r²SCAN run on BaIrF₆ (space group R3̄) finished: crystal density = 6.43 g/cm3, energy relative to competing phases = -118 meV atom⁻¹, cohesive energy per atom = 4.53 eV per atom
PBEsol run on InCuSnS3 (space group P21/m) (remark: without LO-TO splitting) finished: top zone-centre optical mode = 278 cm⁻¹
HSE06+D3(BJ) run on In₃Ga₅Se₄S₄ (space group P1) finished: calculated maximum bandgap in the neighbourhood of the Fermi energy = 1.363 eV, calculated energy of the lowest unoccupied state relative to the highest occupied state = 1.363 eV
HSE06 run on MgSnVCl₆ (space group P3̄1c) finished: calculated direct band gap = 3.42 eV, calculated band gap including spin-orbit coupling = 3.19 eV
r²SCAN+rVV10 run on F4̄3m ZnTe (110)/I4̄2d CdSnAs₂ (110) interface (remark: not checked against measurements) finished: ΔE_v (ZnTe relative to CdSnAs₂) = -0.05 eV, ΔE_c (ZnTe relative to CdSnAs₂) = 1.52 eV
r²SCAN run on Ag₂Mg₂AsO₆ (space group C2/m) finished: magnetic ordering temperature in the mean-field approximation = 77 K, asymptotic Curie temperature = 77 K, energy width of the spin-wave spectrum = 280 meV
SevenNet-l3i5 (machine-learned potential) run on LaAuCuGa2 (space group P4/nmm), +1% biaxial strain in the (001) plane finished: V/N = 20 Å³/atom
r²SCAN run on arsenopyrite (FeAsS) finished: V/N = 14 Å³/atom [expt.: volume 14.62 Å³/atom (diffraction)]
r²SCAN+U run on FeW(PO₄)₂ (space group P2₁/m) finished: magnetic moment = 0.0 Bohr magnetons per atom
r²SCAN with HSE06 band edges run on Ca₃N₂ (space group R3̄c), Ca-site Na (NaCa) finished: number of unpaired electrons in the +2 charge state = 1, number of unpaired electrons in the +1 charge state = 0.00, number of unpaired electrons in the 0 charge state = 1, number of unpaired electrons in the -1 charge state = 0.00
r²SCAN+U run on NiFe₂Ti₃(PO₄)₆ (space group P1) finished: E_hull = 18 meV atom⁻¹, crystal density = 3.36 g/cm3
r²SCAN run on Sr₂MgZn₃Ge₄ (space group P4̄m2) finished: real part ε_1 of the complex permittivity for 633 nm light = 9.9, Im(ε) at 633 nm = 15
r²SCAN50 run on RbCdP (space group P63/mmc), on the lattice of KCdP finished: calculated E_g (direct) = 3.458 eV
r²SCAN+rVV10 with HSE06 band edges run on Bi₆WO₁₂ (space group R3̄), O interstitial (Oᵢ) finished: ZPL (h⁺ capture at q = -2) = 1.81 eV, E_rel (h⁺ capture at q = -2) = 1.48 eV
r²SCAN run on AlGaAs₂ (001) covered by Ti₅Ge₃ finished: interfacial energy = 0.453 J m-2
r²SCAN+rVV10 with HSE06 band edges run on Ia3̄ Lu₂O₃ (100)/I4/mmm Ca₄As₂O (001) interface finished: ΔE_v (Lu₂O₃ relative to Ca₄As₂O) = -3.76 eV, ΔE_c (Lu₂O₃ relative to Ca₄As₂O) = 0.0969 eV
r²SCAN+rVV10 run on TlAuCl2F2 (space group C2/c) finished: hole density-of-states effective mass = 2.8 mₑ, valence band effective density of states N_v at 300 K = 1.2e+20 cm⁻³, E(VB) − E(VB−1) = 0.16 eV
r²SCAN run on Ba₂RhPtSn₄ (space group Amm2) finished: volume-specific absorption cross-section σ_abs/V of a small sphere in H₂O (400–700 nm) = 17 μm²/μm³, volume-specific absorption cross-section σ_abs/V of a small sphere in H₂O (700–1350 nm) = 9.7 μm²/μm³
vdW-DF2 run on LiGaSbH (space group P3m1) finished: V/N = 23 Å³/atom
r²SCAN with HSE06 band edges run on LiInMo₃O₈ (space group P3m1), antisite Mo on the In sublattice (MoIn) (remark: further charges may be stable) finished: number of unpaired electrons in the +2 charge state = 1, number of unpaired electrons in the +1 charge state = 2, number of unpaired electrons in the 0 charge state = 3
r²SCAN run on ZnBeSe₂ (space group P4̄m2) finished: constant-volume specific heat (Cv, 298 K) = 0.378 J/(g K)
rVV10 run on 1T-TaTe₂ (space group P3̄m1) finished: min. optical phonon freq. at Γ (imag. as negative) = 106.0 cm⁻¹
r²SCAN run on PbSn2O6 (space group Pbcn), (131) surface finished: surface energy σ = 1.3 J m-2
r²SCAN run on Ca₁₁Fe₂N₁₀ (space group Cm) finished: V/N = 17 Å³/atom
r²SCAN run on Sr2PdMoO6 (space group C2/m) finished: compression modulus = 126 GPa
r²SCAN run on Ba₄IrO₆(101̄1) surface (space group R3̄c), O termination above 2 Ba, from the bulk band edges finished: E_vac − E_CBM = 1.5 eV
r²SCAN+rVV10 run on P-62m TaN(10-10) on P63/m Si3N4(10-10) (remark: this method failed a lab check: work of separation) finished: ideal work of separation = 4.25 J m-2
r²SCAN+U run on TlMn₂O₄ (space group C2/c) finished: Mn–O nearest-neighbor distance = 1.95 Å, Tl–O nearest-neighbor distance = 2.18 Å
r²SCAN+rVV10 run on non-crystalline hafnium yttrium oxynitride (Y/(Hf+Y) = 0.38, N/(N+O) = 0.41) (remark: a learned potential made the glass) finished: average Hf Born effective charge Z* = 4.57 e, average N Born effective charge Z* = -3.19 e, average O Born effective charge Z* = -2.61 e, average Y Born effective charge Z* = 3.80 e
r²SCAN run on Sc4Nb2N3S3 (space group C2/c) finished: ⟨V_Bader⟩(Sc) = 9.4 Å3, ⟨V_Bader⟩(Nb) = 13.5 Å3, ⟨V_Bader⟩(N) = 13.1 Å3, ⟨V_Bader⟩(S) = 21.1 Å3
r²SCAN+SOC run on MgZn₂O₃ (space group Imm2), p-type transport finished: maximum power factor divided by relaxation time at 300 K = 17 ×10¹⁰ W/(m K² s), maximum power factor divided by relaxation time at 600 K = 45 ×10¹⁰ W/(m K² s), maximum power factor divided by relaxation time at 900 K = 68 ×10¹⁰ W/(m K² s)
r²SCAN run on SrIr₂ (space group P6₃/mmc) finished: electronic DOS at the Fermi energy = 0.74 per eV per atom